DFT results

compound, symmetry, case, functional, remark, result, measured
HoCrO3, Pnma, at 300 K, r2SCAN+U, -, median free path (heat carriers) 91 nm; median speed (heat carriers) 3.1 km/s; median lifetime (heat carriers) 26 ps, -
Y4Hf3, I4/mmm, +3% (001) biaxial strain, r2SCAN meta-GGA, -, volume 28 Å³ per atom, -
CoGaGe, P4/nmm, -, r2SCAN meta-GGA, -, volume 14 Å³ per atom, -
Ni2MnPtO8, P2/m, -, r2SCAN+U, -, states at the Fermi level per eV per atom of its element (Ni 3d) 0.32; states at the Fermi level per eV per atom of its element (Mn 3d) 0.16; states at the Fermi level per eV per atom of its element (Pt 5d) 0.22; states at the Fermi level per eV per atom of its element (O 2p) 0.27, -
AgBiOS, P4/nmm, -, r2SCAN meta-GGA, -, magnetic moment 0.0 μB per atom, -
perovskite gadolinium manganite, -, -, r2SCANh, -, computed band gap 1.4 eV, "optical gap 1.2 eV (roughly, taken as an indirect gap, at an unstated temperature, from a Tauc plot of absorption, on a sol-gel sample)"
Np2O5Cl4, P-1, -, r2SCAN shifted to the HSE06 gap + SOC, -, refractive index at long wavelengths 2.14; electronic permittivity 4.57; refractive index at 589 nm 2.70; birefringence at long wavelengths 0.320; birefringence at 589 nm 1.160; onset of direct absorption at 1 per μm 1.97 eV, -
Ca2YAg(110) surface, P4mm, film thickness 10.3 Å, r2SCAN meta-GGA, -, density of states within about 0.2 eV of the Fermi level 1.066 states/eV per atom, -
YCo2As2, I4/mmm, -, r2SCAN meta-GGA, -, absorption of a small sphere in water (400 to 700 nm) 17 μm²/μm³; absorption of a small sphere in water (700 to 1350 nm) 5.9 μm²/μm³, -
CsRbTl2Cl4, P2/m, -, r2SCAN+rVV10, -, quadrupole coupling size (Rb) 4.25 MHz; highest NQR line (Rb) 2.26 MHz, -
Ni5SiAs, P4/mmm, +0.5% uniaxial strain along [001], r2SCAN meta-GGA, without LO-TO splitting, highest zone-center phonon 328 cm⁻¹, -
non-crystalline LaHfO (atomic ratio La:Hf:O = 18.2:18.2:63.6), -, "Ag_i, mean across sites", r2SCAN meta-GGA, the same calculation in HSE06 failed its lab check; a learned potential made the glass, transition level above valence band (+2/+1) 0.30 eV; transition level above valence band (+1/0) 3.32 eV; transition level above valence band (0/-1) 2.74 eV; transition level above valence band (+1/-1) 3.03 eV, -
VNiPd2, I4/mmm, -, r2SCAN meta-GGA, -, mean spins with what they induce (V) 0.83 μB, -
Ba2SrSiO, P4/mmm, -, r2SCAN+rVV10, -, states at the Fermi level per eV per atom of its element (Ba 5d) 0.023; states at the Fermi level per eV per atom of its element (Sr 4d) 0.015; states at the Fermi level per eV per atom of its element (Si 3p) 0.024; states at the Fermi level per eV per atom of its element (O 2p) 0.00, -
delafossite AgScO2, R-3m, "F on O's site, in equilibrium with the phases into which the crystal would decompose", r2SCAN with HSE06 band edges, -, formation energy with Fermi level at valence band top (charge +1) -0.24 eV; formation energy with Fermi level at valence band top (charge -1) 5.67 eV, -
BaFe2S3, Pm, -, r2SCAN and PBEsol+U, signs depend on the cell's orientation, piezoelectric stress coefficient (e11) 0.08 C/m²; piezoelectric stress coefficient (e12) 0.01 C/m²; piezoelectric stress coefficient (e13) -0.05 C/m²; piezoelectric stress coefficient (e15) -0.01 C/m²; piezoelectric stress coefficient (e24) -0.06 C/m²; piezoelectric stress coefficient (e26) 0.07 C/m², -
NaBaZr2F11, I41/a, -, r2SCAN meta-GGA, -, volume 13 Å³ per atom, "volume 13.30 Å³/atom (293 K, diffraction)"
NbAuAl(110) surface, I4mm, film thickness 8.4 Å, r2SCAN meta-GGA, -, computed band gap 0.0 eV, -
HfTiNbN3(11-20) surface, P3m1, film thickness 6.2 Å, MACE-MPA-0 (machine-learned potential), -, surface energy 2.2 J/m², -
Sb4Se3S3, Pmc21, conduction-band electrons, r2SCAN + SOC, "The undoped crystal's own electrons and holes change the coefficient by 10 μV/K or more up to 10¹⁸ per cm³ at 900 K, and the second set's often at heavier doping and lower temperature too. Those values hang on the gap, and on giving electrons and holes the same relaxation time. r2SCAN usually makes a gap too narrow. HSE06 gives these bands a gap of 1.40 eV", Seebeck coefficient at 300 K (doping 1e+18 per cm³) -509 μV/K; Seebeck coefficient at 300 K (doping 1e+19 per cm³) -315 μV/K; Seebeck coefficient at 300 K (doping 1e+20 per cm³) -137 μV/K; Seebeck coefficient at 300 K (doping 1e+21 per cm³) -12 μV/K, -
Mg7PtGe2, P3m1, -, r2SCAN meta-GGA, -, interband ε2 (3 eV) 24; interband ε2 (5 eV) 6.1, -
YbZn2P2, P-3m1, -, r2SCAN meta-GGA, -, rms displacement along one axis at 298 K (Yb) 0.084 Å; rms displacement along one axis at 298 K (Zn) 0.096 Å; rms displacement along one axis at 298 K (P) 0.080 Å, -
La2BiCuS5, Pnma, conduction-band electrons, HSE06 + SOC, -, Seebeck coefficient at 300 K (doping 1e+18 per cm³) -591 μV/K; Seebeck coefficient at 300 K (doping 1e+19 per cm³) -393 μV/K; Seebeck coefficient at 300 K (doping 1e+20 per cm³) -194 μV/K; Seebeck coefficient at 300 K (doping 1e+21 per cm³) -44 μV/K, -
La2MgGa3Al4, P-4m2, -, r2SCAN meta-GGA, -, quadrupole coupling size (Mg) 8.21 MHz; highest NQR line (Mg) 2.46 MHz, -